Computed values

AlBN$_2$ (space group R3m), lattice fixed to that of GaBN$_2$; HSE06 (remark: doubtful); hole conductivity effective mass (directional harmonic mean): 0.616 m_e
film of MgO (100) (Fm$\bar{3}$m) on SrCaSi (100) (Pnma); r²SCAN+rVV10; W$_{sep}$: 0.43 J/m²; minimum interfacial distance: 2.56 Å; interface dipole (ID): -0.50 eV
bixbyite In2O3 (space group Ia-3), Sn on In's site next to W on In's site; HSE06 (remark: shallow levels aren't counted); highest stable charge state: 4 e; minimum stable defect charge q: 3 e
ordered In$_{1.5}$Ga$_{0.5}$Sn (space group Cmmm); r2SCAN; number of electrons in occupied 4p states per Ga atom: 2.0; mean energy of the filled gallium 4p states measured from the Fermi level: -3.91 eV; number of electrons in occupied 5s states per Sn atom: 1.5; mean energy of the filled tin 5s states measured from the Fermi level: -6.68 eV; number of electrons in occupied 5p states per Sn atom: 2.4; mean energy of the filled tin 5p states measured from the Fermi level: -2.91 eV
manganese orthosilicate (space group Pnma); r²SCAN+U; maximum phonon wavenumber: 1018 cm⁻¹; highest LO phonon frequency at Γ: 1018 cm⁻¹; first moment of the normalized phonon density of states: 402 cm⁻¹; first-moment Debye temperature: 772 K; widest gap in the phonon density of states: 226 cm⁻¹; zero-point vibrational energy (ZPVE): 74.8 meV per atom [lab value: Debye temperature = 533 K (single crystal, from elastic constants, mean sound speed from measured single-crystal elastic constants)]
Mg$_3$Mo$_2$O$_8$(SeO$_3$) (space group P$\bar{1}$); r2SCAN; elastic constant C$_{24}$: 6.3 GPa; elastic constant C$_{25}$: 0.3 GPa; elastic constant C$_{26}$: 2.9 GPa; elastic constant C$_{34}$: 13.7 GPa; elastic constant C$_{35}$: 11.0 GPa; elastic constant C$_{36}$: 0.5 GPa
Li$_{11}$(PO$_4$)$_4$ (space group P2$_1$/m); r2SCAN; crystallographic density D$_x$: 2.40 g/cm³; energy relative to competing phases: 40 meV per atom; atomization energy per atom: 4.96 eV atom⁻¹
Ni$_2$Mn$_3$GaO$_8$ (space group P2/c); PBE+U; magnetic moment per atom: 0.57 Bohr magnetons per atom
TaNiGe (space group P4/nmm); r2SCAN; total DOS at the Fermi energy calculated with SOC: 0.41 per eV per atom
LiAg$_2$Ga$_3$O$_6$ (space group C2/m); HSE06; formation energy from the elements: -1.46 eV atom⁻¹
Sn$_3$Si$_2$Ge (space group Imm2); HSE06; frequency of the lowest Γ-point optical mode (negative values denote imaginary frequencies): 65.73 cm⁻¹
PbSnTe2 (space group R-3m), at 300 K; r²SCAN+rVV10; κ$_L$: 1.1 W m⁻¹ K⁻¹; isotopically pure lattice thermal conductivity: 1.1 W m⁻¹ K⁻¹; phonon thermal conductivity κ$_{ph}$ in grains of size 100 nm: 1.1 W m⁻¹ K⁻¹; thermal diffusivity α (lattice only): 0.92 mm²/s; C$_V$ per unit volume: 1.24 MJ/(m³ K); heat-capacity-weighted anharmonic phonon linewidth as a percentage of frequency: 6.5 [lab value: Pb0.5Sn0.5Te (alloy, Fm-3m): thermal conductivity = 0.77 W/(m K) (295 K, less the electrons' part)]
Ba$_3$La$_3$MgSe$_8$ (space group R$\bar{3}$m); r²SCAN+rVV10; zz component of the Ba electric-field-gradient tensor in its principal axis system: -6.66 ×10²¹ V/m²; Ba-site field-gradient asymmetry parameter: 0.15; Ba NQCC (absolute value): 38.0 MHz; maximum barium nuclear quadrupole resonance (NQR) frequency: 19.1 MHz; zz component of the La electric-field-gradient tensor in its principal axis system: -5.01 ×10²¹ V/m²; La-site field-gradient asymmetry parameter: 0.55
MgTa$_2$O$_6$ (101) (P4$_2$/mnm) on AlF$_3$ (01$\bar{1}$2) (R$\bar{3}$c); r²SCAN+rVV10 with HSE06 band edges; valence band offset ΔE$_v$ (positive if lower in the substrate): 3.49 eV; conduction band offset ΔE$_c$ (positive if lower in the substrate): -2.81 eV
Sc3Ru2Si (space group P4/mmm); PBEsol; frequency of the lowest Γ-point optical mode (negative values denote imaginary frequencies): 123.3 cm⁻¹; basal-plane ρ$_e$-ph at 300 K: 6.360 uOhm cm; phonon-limited resistivity along the c axis at 300 K: 20.28 uOhm cm; EPC constant λ: 0.213; electron MFP at 300 K: 18.99 nm
CuScTe$_2$ (space group P3m1); HSE06; magnetic moment per atom: 0.00 Bohr magnetons per atom
Nb$_8$W (space group I4/mmm); r2SCAN; elastic constant C$_{11}$: 268 GPa; elastic constant C$_{12}$: 142 GPa; elastic constant C$_{13}$: 144 GPa; elastic constant C$_{33}$: 269 GPa; elastic constant C$_{44}$: 12.5 GPa; elastic constant C$_{66}$: 15.6 GPa
ScHfAl$_6$ (space group P4/mmm); r2SCAN; mean Bader atomic volume of scandium: 11.5 Å³; mean Bader atomic volume of hafnium: 17.1 Å³; mean Bader atomic volume of aluminum: 17.8 Å³
NiMoB glass (atomic ratio Ni:Mo:B = 56:21:23); r2SCAN (remark: a learned potential made the glass); KG electrical resistivity at 300 K: 144 uOhm cm
SiH3Br (space group Cmc21), at 1 GPa; PBE0; calculated direct band gap: 6.808 eV
AgZn$_7$Al$_4$ (space group P$\bar{3}$m1); r2SCAN; plasma frequency ω$_p$: 7.75 eV; rms band velocity at the Fermi level: 11.3 ×10⁵ m/s; ρλ: 9.90 ×10⁻¹⁶ Ω m²; minimum plasma frequency: 6.25 eV; max. plasma freq.: 8.40 eV; resistivity–mean free path product along the best axis: 8.55 ×10⁻¹⁶ Ω m²
Zr$_4$CrBi$_2$ (space group I4/mcm); r²SCAN + SOC; orbital moment of Cr for c-axis magnetisation: -0.015 Bohr magnetons; orbital magnetic moment of chromium with spins along the a axis: -0.022 Bohr magnetons
Ti$_4$CoSi (space group P4/mcc); r2SCAN; Co NQCC (absolute value): 50.1 MHz; maximum cobalt nuclear quadrupole resonance (NQR) frequency: 10.7 MHz; zz component of the Si electric-field-gradient tensor in its principal axis system: 3.90 ×10²¹ V/m²; Si-site field-gradient asymmetry parameter: 0.00
Pd$_7$In (space group I4/mmm); r2SCAN; real part of the dielectric function at 633 nm: -12; imaginary part of the relative permittivity at 633 nm: 18
Pd$_5$AuSi (space group P4/mmm); r2SCAN; elastic constant C$_{11}$: 229 GPa; elastic constant C$_{12}$: 165 GPa; elastic constant C$_{13}$: 134 GPa; elastic constant C$_{33}$: 243 GPa; elastic constant C$_{44}$: 52.0 GPa; elastic constant C$_{66}$: 93.4 GPa
LiY2O3H (space group Immm); PBEsol; isotropic aggregate V$_S$: 4.456 km s⁻¹; Debye temperature Θ$_D$ from the average sound velocity: 678.2 K
SmIr2Si2 (space group I4/mmm); MACE-MPA-0 (machine-learned potential); frequency of the lowest Γ-point optical mode (negative values denote imaginary frequencies): 94.31 cm⁻¹
BaF2 (space group P63/mmc); r2SCAN; mean atomic volume: 16.8 Å³/atom [lab value: BaF2 (Fm-3m): volume = 19.86 Å³/atom (diffraction)]
La$_6$PtSe$_5$ (space group C2/m), neutral O$_{i}$, pure-element reservoirs, 36-atom supercell; GAM (remark: doubtful: it includes the strain energy of another functional's geometry); E$_{form}$: -3.67 eV
film of W$_2$C (010) (Pbcn) on IrO$_2$ (100) (P4$_2$/mnm); r²SCAN+rVV10; W$_{sep}$: 4.84 J/m²; minimum interfacial distance: 1.96 Å; contact potential difference (CPD): -1.36 eV
BaSr2CaS4 (space group P2/m); r²SCAN+rVV10; elastic constant C$_{46}$: 11.9 GPa
MgPdAu (space group Cm); r2SCAN; elastic constant C$_{11}$: 179 GPa; elastic constant C$_{12}$: 109 GPa; elastic constant C$_{13}$: 80.9 GPa; elastic constant C$_{22}$: 169 GPa; elastic constant C$_{23}$: 94.7 GPa; elastic constant C$_{33}$: 206 GPa